Simulation summary

| formula | space group | system | observed | theory | remark | net magnetization [μ_B/atom] |
|---|---|---|---|---|---|---|
| WCo5 | P-62m | - | - | AM05 | - | 0.6 |
| CaNiRu | Imma | - | - | r2SCAN | - | 0.3 |
| Ag2CuHgF6 | P21/c | - | - | r2SCAN+U | - | 0.1 |
| Zr4CoSn | P4/mcc | - | - | r2SCAN | - | 0.0 |
| Ca2MgRhO6 | R-3 | biaxially strained by -1.2% in the (0001) plane | - | PBEsol | not the ground state | 0.2 |
| Fe6CoIr | P4/mmm | - | - | r2SCAN | - | 2.4 |
| PtNi2Co3 | P4/mmm | - | - | r2SCAN+SOC | - | 1.3 |
| NiInTe2 | I-42d | - | - | r2SCAN+rVV10 | - | 0.2 |
| Ni8Sn | I4/mmm | - | - | r2SCAN | - | 0.5 |
| L12 FePd3 | - | at a pressure of 2.5 GPa | FePd3 (Pm-3m) at ambient pressure: saturation moment per atom = 1.09 μB (experimental moment per formula unit) | r2SCAN | - | 1.1 |
| Ce16Cu2Zr3O40 | P-4 | - | - | r2SCAN | - | 0.0 |
| Cu5O4F | P2/c | - | - | r2SCAN | - | 0.0 |